First-principles data

## MnCrS4 in P2/m
r2SCAN+rVV10 results
saturation magnetization: 0.54 T
spin polarisation at the Fermi level: 63 %

## Na2CaUS4 in I-4m2, no. 119
r2SCAN meta-GGA results
dNN(U–S): 2.64 angstrom
dNN(Na–S): 2.81 angstrom
dNN(Ca–S): 2.82 angstrom

## Cu2CdSiSe4 in Pmn21
DFT-LDA results
remark: doubtful: the gap is so narrow that the bands may be inverted
mh* (harmonic average over directions): 0.164 m_e

## In2P2O7 in P21/c, no. 14, mobile holes (h⁺)
HSE06 with spin–orbit coupling results
remark: The holes are so heavy that they may hop rather than move in bands, which the calculation assumes
Seebeck coefficient at 600 K and a carrier concentration of 1e+18 cm⁻³: 768 μV/K
Seebeck coefficient at 600 K and a carrier concentration of 1e+19 cm⁻³: 569 μV/K
Seebeck coefficient at 600 K and a carrier concentration of 1e+20 cm⁻³: 371 μV/K
Seebeck coefficient at 600 K and a carrier concentration of 1e+21 cm⁻³: 177 μV/K

## K3NpCl6 in P21/c, no. 14
r2SCAN+rVV10 results
energy above the ground-state hull: 44 meV atom⁻¹
crystal binding energy relative to isolated atoms: 3.93 eV/atom
D_calc: 3.03 g/cm³
energy of formation including the spin-orbit interaction: -2.351 eV/atom

## Sr2CdO3 in Immm, no. 71
mTASK results
effective mass of electrons: 0.42 m_e

## Zn6Ga12Sn in R-3m, no. 166
r2SCAN meta-GGA results
occupation n_5s per Sn atom: 1.3
barycentre of the filled part of the Sn 5s band referenced to the Fermi energy: -7.23 eV
occupation n_5p per Sn atom: 2.5
barycentre of the filled part of the Sn 5p band referenced to the Fermi energy: -3.15 eV

## gamma-calcium orthogermanate, Ca vacancy, Wyckoff position 4a (0, 0, 0)
r2SCAN with HSE06 band edges results
remark: further charges may be stable
(+1/+2) defect level above the top of the valence band: 0.65 eV
(+1/+2) defect level below the bottom of the conduction band: 4.81 eV
(−2/−1) defect level above the top of the valence band: 2.40 eV
(−2/−1) defect level below the bottom of the conduction band: 3.06 eV

## AuInTeSe in P1, no. 1
DFT (PBEsol) results
longitudinal sound speed in the polycrystalline material: 2.261 km/s
S-wave velocity of the polycrystalline material: 1.176 km/s
Debye temperature from elastic constants: 129.6 K

## EuOsRhB2 in F222
r2SCAN meta-GGA results
electric field gradient Vzz at Rh: 11.4 ×10²¹ V/m²
η of the EFG at Rh: 0.57

## Fe3As in Pm-3n, no. 223
RPA@PBEsol results
remark: doubtful: it includes the strain energy of another functional's geometry
heat of formation: -0.10 eV/atom

## amorphous Zr46Sc22Hf18Al14 oxide
r2SCAN+rVV10 results
remark: a learned potential made the glass
optical dielectric constant: 4.33
static relative permittivity: 20.0

## ZnHg4SSe4 in Imm2, no. 44, in the ZnCd4SSe4 lattice
PET-MAD-S 1.6 (machine-learned potential) results
lowest zone-center optical phonon frequency (negative if imaginary): 11.39 cm⁻¹

## Sr2PaVS6 in P21/c, no. 14
HSE06 hybrid DFT results
theoretical band gap: 1.81 eV

## LiAsF6·H2O in Imma, no. 74
GW (G₀W₀@r2SCAN) results
theoretical smallest valence-to-conduction band separation at the same k-point: 10.48 eV
Z factor at the valence band edge: 0.84
QP weight at the CBM: 0.88
theoretical Eg (with SOC): 10.49 eV
theoretical lowest direct energy gap with spin–orbit effects: 10.49 eV

## TaSb4 in C2/c, no. 15, in the VSb4 lattice
r2SCAN meta-GGA results
remark: doubtful: it relaxed to a cell whose proportions differ from the given one's by over 8%
theoretical band gap: 0.00 eV

## Hf0.733Sm0.267N in Fm-3m, no. 225, chemically disordered alloy
r2SCAN meta-GGA results
ΔH_mix: 25.7 meV atom⁻¹
interaction parameter Ω: 0.263 eV per shared site
D_calc: 12.18 g/cm³
unit-cell volume increase over the Vegard value: -0.7 %

## ZnSeO3 (zinc selenite) in Pnma, no. 62, O vacancy, Wyckoff position 8d at (0.19, 0.08, 0.37), chemical potential limit that minimizes the defect formation energy
r2SCAN with HSE06 band edges results
remark: further charges may be stable
formation energy with the Fermi level at midgap: 1.50 eV

## SrAu2Sn in P63/mmc, no. 194
r2SCAN meta-GGA results
Drude plasma energy ħΩ_p: 5.49 eV
rms Fermi velocity ⟨v_F²⟩^(1/2): 8.32 ×10⁵ m/s
ρ·λ: 15.0 ×10⁻¹⁶ Ω m²
lowest plasma frequency ωp: 2.45 eV
maximum plasma frequency: 6.50 eV
figure of merit ρλ along the optimal transport axis: 11.0 ×10⁻¹⁶ Ω m²

## YTaO4 in P-4m2, at 7.5 GPa
SevenNet-0 (machine-learned potential) results
remark: without LO-TO splitting
maximum zone-center phonon frequency (no LO-TO splitting): 707 cm⁻¹
expt.: YTaO4 (C2/c) at ambient pressure: highest zone-centre phonon = 825 cm⁻¹ (powder, Raman at room temperature)

## LiAuF5 in P-1, no. 2
r2SCAN meta-GGA results
bandgap (r2SCAN, SOC not included): 1.61 eV

## Sr2AcNpN4 in P2/m, no. 10
r2SCAN meta-GGA results
splitting between the top valence band and the next same-spin band: 0.28 eV

## Y3IrAl3SnGe in P-6, no. 174
r2SCAN meta-GGA results
ratio of absorption cross-section to particle volume for a small sphere suspended in water at wavelengths of 400 to 700 nm: 9.8 μm²/μm³
ratio of absorption cross-section to particle volume for a small sphere suspended in water at wavelengths of 700 to 1350 nm: 3.1 μm²/μm³

## MgZnO2 in R-3m, no. 166, calculated at 600 K
r2SCAN meta-GGA results
cubic-to-harmonic force ratio in percent at classical thermal displacements: 22
% of heat-carrying phonon scattering from 4ph processes: 19
percentage of lattice thermal conductivity from wave-like tunnelling: 12